First-principles data

crystal & symmetry & system & functional & remark & result & measured \\
\hline
MoCo$_3$Ni$_4$ & I4/mmm, no. 139 & - & PBEsol+DMFT & - & largest long-lived d-shell local moment in the paramagnetic state 1.148 μB; max. d-shell μ$_{inst}$ 1.778 μB; mass enhancement m*/m 2.573 & - \\
rock-salt PbSe & Fm-3m & - & HSEsol & - & theoretical bandgap 0.55 eV & band gap = 0.27 eV (halite) \\
Sc$_2$Pt$_4$AlSi$_3$ & P$\bar{4}$m2, no. 115 & - & r²SCAN & - & Sc 3d orbital occupancy per atom 1.8; barycentre of the filled part of the Sc 3d band referenced to the Fermi energy -2.24 eV; Pt 5d orbital occupancy per atom 9.0; barycentre of the filled part of the Pt 5d band referenced to the Fermi energy -4.67 eV; Al 3p orbital occupancy per atom 2.3; barycentre of the filled part of the Al 3p band referenced to the Fermi energy -4.34 eV & - \\
Pt$_2$SnS$_6$ & C2/m, no. 12 & - & r2SCAN+rVV10 & - & convex hull distance ΔE$_{hull}$ 0.0 meV/atom; cohesive energy 4.28 eV/atom; crystallographic density D$_x$ 6.27 g/cm^3; ΔE$_f$ with SOC -0.487 eV/atom & - \\
Y$_6$MoSb$_2$ & P$\bar{6}$2m, no. 189 & - & r2SCAN+rVV10 & - & magnitude of the Mo spin magnetic moment with spin-orbit coupling 0.60 μB; spin contribution to the total magnetic moment with SOC 0.71 μB per formula unit & - \\
Ca$_3$AuZn$_2$ & P4/mmm, no. 123 & - & r²SCAN & metallic, and in good metals electrons carry most of the heat & K/G 1.96; speed of sound (longitudinal) 3.70 km/s; transverse elastic wave velocity v$_t$ 2.04 km/s; average speed of sound 2.28 km/s; Debye temperature 235 K; minimum lattice thermal conductivity κ$_{min}$ 0.52 W/(m K) & - \\
Sr$_2$Au$_4$Ga$_3$Si & P$\bar{4}$m2, no. 115 & - & r²SCAN & - & unscreened intraband plasma energy 4.87 eV; lowest principal unscreened plasma frequency 2.34 eV; position of the lowest plasmon resonance 12.01 eV; plasmonic quality factor −ε$_1$/ε$_2$ at 633 nm 0.64; α$_s$ (opaque sample) 31 %; daylight transmittance of a 10 nm film 27 % & - \\
FeZr3F15 & R-3c & at 600 K & r2SCAN+U & - & lattice thermal conductivity along the a axis 1.9 W/(m K); lattice thermal conductivity along the b axis 1.9 W/(m K); c-axis lattice thermal conductivity 2.7 W/(m K) & - \\
clinopyroxene magnesium metagermanate & - & inner-shell 1s electrons of O atoms, reference: IrO2, in space group 136 & r²SCAN & - & binding energy E$_B$ (E$_{VBM}$ = 0) 529.22 eV; core-level binding energy shift -0.78 eV; core-level shift excluding final-state screening -3.10 eV; screening correction to the initial-state core-level shift 2.32 eV & - \\
Eu$_3$ZnNb$_2$O$_9$ & P$\bar{3}$m1, no. 164 & 151Eu nuclear gamma resonance (NGR) spectrum & r²SCAN & - & mean isomer shift δ with respect to EuF$_3$ -13.9 mm/s & - \\
KSrUBr$_6$ & P$\bar{3}$1c, no. 163 & - & r2SCAN+U & - & average Bader volume of K 23.5 Å3; average Bader volume of Sr 19.8 Å3; average Bader volume of U 22.9 Å3; average Bader volume of Br 46.4 Å3 & - \\
V2FeRh & P4/mmm & - & r²SCAN & - & T$_{MF}$ 1120 K; spin-wave bandwidth 469 meV & - \\
K3O4F & I4/mmm & - & GGA-PBEsol & without LO-TO splitting & ω$_{max}$(Γ) 1206 cm-1 & - \\
LaPtGe$_2$ & Cmcm, no. 63 & - & r²SCAN & - & energy below which phonons contribute half of the electrical resistivity at 77 K 9.8 meV & - \\
Ir$_2$Al$_9$ & P2$_1$/c, no. 14 & - & r²SCAN & - & theoretical band-gap energy (incl. SOC) 0.00 eV & - \\
WIr$_4$Ag$_3$ & I4/mmm, no. 139 & - & WC & - & average DOS within approximately ±0.2 eV of the Fermi level 0.959 states/eV per atom & - \\
K$_3$VO$_3$S & P2$_1$/m, no. 11 & $\mathrm{Va_{O}}$ defect, 4f site at (0.05, 0.52, 0.24) & r2SCAN with HSE06 band edges & - & ZPL (h⁺ capture at q = 0) 2.31 eV; Franck-Condon shift d$_{FC}$ for capture of a hole by a center of charge 0 0.62 eV; average phonon energy ⟨ħω⟩ for hole trapping at a defect of charge 0 40 meV; HR factor S, lower limit (h⁺ capture, charge state 0) 15.6; classical NMP hole-capture barrier (initial charge state 0) 1.15 eV; PL peak position for radiative hole capture by the 0 charge state 1.69 eV & - \\
MgHfNi$_2$Bi$_2$ & I$\bar{4}$2d, no. 122 & - & HSE06 + spin-orbit coupling & - & electrical conductivity per relaxation time σ/τ of the undoped material at 300 K 0.019 ×10¹⁸ per Ω m s; electrical conductivity per relaxation time σ/τ of the undoped material at 600 K 0.59 ×10¹⁸ per Ω m s; electrical conductivity per relaxation time σ/τ of the undoped material at 900 K 2.3 ×10¹⁸ per Ω m s & - \\
LaNi$_{12}$B$_6$ & R$\bar{3}$m, no. 166 & - & HSE06 & - & average volume per atom 10.1 Å³ per atom & LaNi12B6 (Cmc21): volume = 10.37 Å³/atom (diffraction) \\
MgZrPt$_6$ & P4/mmm, no. 123 & - & r²SCAN & - & ε″ (interband, 3 eV) 21; ε″ (interband, 5 eV) 8.9 & - \\
La$_9$In$_3$O$_2$ & P$\bar{3}$m1, no. 164 & $\mathrm{Sc_{In}}$ defect (site 2 of 2), substituted fraction x = 1/6 & HSE06 & - & average DOS within approximately ±0.4 eV of the Fermi level 0.707 states/eV per atom & - \\
Ni$_8$AlB$_2$ & C2/m, no. 12 & - & r²SCAN & - & aluminum electric field gradient (V$_{zz}$) 0.76 ×10²¹ V/m²; electric field gradient asymmetry η at the aluminum nucleus 0.80; abs(C$_Q$) for Al 2.69 MHz; highest-frequency Al NQR line 0.735 MHz; boron electric field gradient (V$_{zz}$) 0.37 ×10²¹ V/m²; electric field gradient asymmetry η at the boron nucleus 0.61 & - \\
MnCr$_3$(PO$_4$)$_4$ & Pm, no. 6 & - & r2SCAN+U & - & magnetic moment per atom 0.04 Bohr magnetons per atom & - \\
C$_4$HN$_5$ & P2$_1$/c, no. 14 & - & r2SCAN+rVV10 & - & density of states effective mass for electrons 3.7 mₑ; conduction band effective density of states N$_c$ at 300 K 1.8e+20 cm^-3; energy separation to the next conduction band 0.02 eV; valence-band hole effective mass 6.3 mₑ; m$_{dh}$* 6.5 mₑ; valence band effective density of states N$_v$ at 300 K 4.1e+20 cm^-3 & - \\